Y3NbO7 [Pnma], on the lattice of La3NbO7
functional: r2SCAN
lowest optical phonon at the zone centre (negative if imaginary): -72.99 cm⁻¹
mean electronic relative permittivity: 4.251
long-wavelength refractive index (mean over directions): 2.062

InSeF [C2/m]
functional: r2SCAN+D3(BJ)
lowest optical phonon at the zone centre (negative if imaginary): 66.77 cm⁻¹

D022 tantalum trialuminide [I4/mmm], +0.75% shear strain between [100] and [001]
functional: EAM (force field)
lowest optical phonon at the zone centre (negative if imaginary): 111.5 cm⁻¹

Na2ZnSnSTe3 [Cm], on the lattice of Ag2ZnSnSTe3
functional: r2SCAN
lowest optical phonon at the zone centre (negative if imaginary): 19.77 cm⁻¹

Ca2Pd6Sb [C2/m]
functional: PET-MAD-S 1.6 (machine-learned potential)
lowest optical phonon at the zone centre (negative if imaginary): 63.74 cm⁻¹

NaRuPb2O6 [R3]
functional: PBEsol
lowest optical phonon at the zone centre (negative if imaginary): 77.76 cm⁻¹

Ca2AuIn3 [Cm]
functional: PET-OMat-S (machine-learned potential)
lowest optical phonon at the zone centre (negative if imaginary): 50.16 cm⁻¹

V6InSb [Pm-3]
functional: PET-OMat-S (machine-learned potential)
lowest optical phonon at the zone centre (negative if imaginary): 83.70 cm⁻¹

Y3Ir3Sn [Cmcm]
functional: r2SCAN
lowest optical phonon at the zone centre (negative if imaginary): 26.38 cm⁻¹

Cs4TlI4Cl [I4], -0.8% uniaxial strain along [100]
functional: HSE06
lowest optical phonon at the zone centre (negative if imaginary): 24.86 cm⁻¹

Mg2Hg3Se3Te2 [R3m], +3% biaxial strain in the (0001) plane, other dimensions held
functional: PET-OMAD-S+D3(BJ) (machine-learned potential)
lowest optical phonon at the zone centre (negative if imaginary): 16.33 cm⁻¹

Ga2AlAsSb2 [P3m1], +0.75% uniaxial strain along [0001]
functional: r2SCAN
lowest optical phonon at the zone centre (negative if imaginary): 47.85 cm⁻¹

CsKRb2Na4Te4 [I4mm]
functional: PBEsol
lowest optical phonon at the zone centre (negative if imaginary): 44.75 cm⁻¹
mean electronic relative permittivity: 4.387
long-wavelength refractive index (mean over directions): 2.094
birefringence (extraordinary less ordinary index): -0.024

SnZnSe2 [Cm]
functional: PET-OMAD-S (machine-learned potential)
lowest optical phonon at the zone centre (negative if imaginary): 42.52 cm⁻¹

TiFe2Al [P4/mmm]
functional: r2SCAN
lowest optical phonon at the zone centre (negative if imaginary): 202.4 cm⁻¹

delafossite CuAlO2 [R-3m], +1.6% uniaxial strain along [11-20]
functional: PBEsol
lowest optical phonon at the zone centre (negative if imaginary): 154.7 cm⁻¹
mean electronic relative permittivity: 5.694
long-wavelength refractive index (mean over directions): 2.386
experiment: unstrained CuAlO2 (R-3m): electronic permittivity 5.1 (single crystal, in the basal plane, fit to refractive-index dispersion from interference fringes)

Cu2PbS3 [Cc]
functional: PET-OMAD-S (machine-learned potential)
lowest optical phonon at the zone centre (negative if imaginary): 38.05 cm⁻¹

W3VC4 [Pmm2]
functional: PBEsol
lowest optical phonon at the zone centre (negative if imaginary): 162.4 cm⁻¹
electron-phonon coupling constant λ: 0.377
electrons' mean free path at 300 K: 6.703 nm

AgSnSb [F-43m], +0.75% uniaxial strain along [001]
functional: LDA
lowest optical phonon at the zone centre (negative if imaginary): 70.53 cm⁻¹

Cr3Al [Pm-3n]
functional: HSE06
lowest optical phonon at the zone centre (negative if imaginary): 161.5 cm⁻¹

HfTaZn [Fmmm]
functional: MACE-MPA-0 (machine-learned potential)
lowest optical phonon at the zone centre (negative if imaginary): 41.61 cm⁻¹

CoCuIn2 [Imm2]
functional: MACE-MPA-0 (machine-learned potential)
lowest optical phonon at the zone centre (negative if imaginary): 72.71 cm⁻¹

CoAgTe4 [P2/m], at 1 GPa
functional: LDA
lowest optical phonon at the zone centre (negative if imaginary): 71.50 cm⁻¹

BaSrGa [F-43m]
functional: PET-MAD-S 1.6 (machine-learned potential)
lowest optical phonon at the zone centre (negative if imaginary): 93.41 cm⁻¹

LiTiRhSn [F-43m]
functional: HSE06
lowest optical phonon at the zone centre (negative if imaginary): 193.6 cm⁻¹

AgCr2BiF8 [I422]
functional: PBEsol
lowest optical phonon at the zone centre (negative if imaginary): 63.79 cm⁻¹

vanadium diboride (VB2) [R-3m]
functional: HSE06
lowest optical phonon at the zone centre (negative if imaginary): 293.7 cm⁻¹

Ta2AlC MAX phase [P63/mmc], +2.4% biaxial strain in the (10-10) plane, other dimensions held
functional: HSE06
lowest optical phonon at the zone centre (negative if imaginary): 59.17 cm⁻¹

Ti2CrIr2NiGa2 [P-4m2]
functional: PBEsol
lowest optical phonon at the zone centre (negative if imaginary): 92.37 cm⁻¹

RbHgF [P4/nmm]
functional: PBEsol+D3
remark: doubtful: it relaxed to a cell whose proportions differ from the given one's by over 8%
lowest optical phonon at the zone centre (negative if imaginary): 35.86 cm⁻¹

silicon (Si) [Ia-3], -1.2% uniaxial strain along [111]
functional: PBEsol
remark: metallic, and in good metals electrons carry most of the heat; the lattice part leaves out scattering by electrons, so may be too high
lowest optical phonon at the zone centre (negative if imaginary): 146.9 cm⁻¹
mean lattice thermal conductivity at 300 K: 12.08 W/(m K)
lattice thermal conductivity across the c axis at 300 K: 12.50 W/(m K)
lattice thermal conductivity along the c axis at 300 K: 11.25 W/(m K)
mean lattice thermal conductivity at 300 K with a single isotope of each element: 12.24 W/(m K)
experiment: unstrained Si (Ia-3): thermal conductivity 20 W/(m K) (polycrystal, 300 K, measured total)

PbMnBr2I2 [C2/m]
functional: r2SCAN+D3(BJ)
lowest optical phonon at the zone centre (negative if imaginary): 40.46 cm⁻¹